Calculated properties

Task: estimate the r2SCAN result for TcAu2Tl5 intermetallic in #150.
Answer: enthalpy of formation 0.03 eV per atom

Q: What does r2SCAN give for Cs2Cr2UO9(NO3)2 in #2?
A: The enthalpy of formation is -1.73 eV per atom.

Q: What does r2SCAN give for Co3PtNi2 intermetallic in #156 (remark: doubtful: it includes the strain energy of another functional's geometry)?
A: The enthalpy of formation is 0.04 eV per atom.

Q: What does r²SCAN+U give for NiAsO3 in #1?
A: The enthalpy of formation is -1.34 eV per atom.

Q: What does r²SCAN+U give for Cu2Ni4(TeO6)(TeO3)2 in #18?
A: The enthalpy of formation is -1.12 eV per atom.

Task: estimate the r2SCAN result for the zirconium rhodium tin silicide Zr3Rh9Sn3Si2 in #189.
Answer: enthalpy of formation -0.84 eV per atom

In the lab, FeB (Pnma) shows a formation enthalpy of -71.2 kJ/mol (powder, 298 K).
Task: estimate the WC result for beta-iron monoboride in #62 (remark: doubtful: it includes the strain energy of another functional's geometry).
Answer: enthalpy of formation -0.44 eV per atom

Task: estimate the HSE06+D3(BJ) result for NbBTe in #166.
Answer: enthalpy of formation -0.74 eV per atom

Task: estimate the r2SCAN result for the cesium magnesium hydride Cs2Mg3H8 in #12.
Answer: enthalpy of formation -0.29 eV per atom

Q: What does r2SCAN give for La11Ni4Al9 in Cmmm?
A: The enthalpy of formation is -0.41 eV per atom.

Task: estimate the r²SCAN+rVV10 result for C8H12N2O3 in #4.
Answer: enthalpy of formation -0.35 eV per atom

Q: What does r2SCAN give for LaMn4B4 in P2/c?
A: The enthalpy of formation is -0.33 eV per atom.

Task: estimate the r2SCAN result for Yb3Pt4 intermetallic in #148.
Answer: enthalpy of formation -1.10 eV per atom

Task: estimate the r2SCAN result for rock-salt strontium monotelluride in #225.
Answer: enthalpy of formation -2.04 eV per atom

Q: What does r2SCAN give for the strontium gold germanide SrAu3Ge in #129?
A: The enthalpy of formation is -0.56 eV per atom.

Task: estimate the r2SCAN result for ScTi2Fe9 intermetallic in #166.
Answer: enthalpy of formation -0.13 eV per atom

Task: estimate the r²SCAN+rVV10 result for Ba5Bi2OS in #123.
Answer: enthalpy of formation -1.82 eV per atom

Task: estimate the PBEsol result for TaV2CN2 in #8.
Answer: enthalpy of formation -0.94 eV per atom

Task: estimate the HSE06 result for the manganese titanium tungsten oxide Mn2TiWO6 in #1.
Answer: enthalpy of formation -2.27 eV per atom

Experiment gives AlBr3 (P21/c) a formation enthalpy of -527 kJ/mol (298 K).
Q: What does rVV10 give for aluminium bromide (AlBr3) in #14?
A: The enthalpy of formation is -1.06 eV per atom.

Q: What does r2SCAN give for Sc4CN3 in P4/mmm?
A: The enthalpy of formation is -1.67 eV per atom.

Q: What does r²SCAN+rVV10 give for K5PaS5 in C2/m?
A: The enthalpy of formation is -1.58 eV per atom.

Task: estimate the r²SCAN+rVV10 result for the potassium americium tantalum phosphide K5AmTaP4 in #9.
Answer: enthalpy of formation -0.72 eV per atom

Task: estimate the r2SCAN result for Sr2AuO2Br in #166.
Answer: enthalpy of formation -2.25 eV per atom

As measured, B3O3F3 (phase not stated) has a formation enthalpy of -2454 kJ/mol (298.15 K, solution calorimetry).
Task: estimate the r2SCAN result for boron fluoride oxide (BOF) in #62.
Answer: enthalpy of formation -2.73 eV per atom

Task: estimate the AM05 result for BiNbO4 in C2/c (remark: doubtful: it includes the strain energy of another functional's geometry).
Answer: enthalpy of formation -2.09 eV per atom

Task: estimate the r2SCAN result for Li8Cd4InSn2SbTe16 in Pm.
Answer: enthalpy of formation -0.65 eV per atom

Task: estimate the r2SCAN result for BaOs2Ir2B4 in P-4.
Answer: enthalpy of formation -0.34 eV per atom

Task: estimate the r²SCAN+U result for the beryllium iron fluoride Be2FeF6 in #15.
Answer: enthalpy of formation -3.16 eV per atom

Task: estimate the r2SCAN result for Sr2EuSbO6 in #148.
Answer: enthalpy of formation -2.73 eV per atom

Task: estimate the PET-OMat-S (machine-learned potential) result for Mo3Mg in Pm-3n.
Answer: enthalpy of formation 0.33 eV per atom

Task: estimate the r²SCAN+rVV10 result for C10H15N3O5 in P21.
Answer: enthalpy of formation -0.39 eV per atom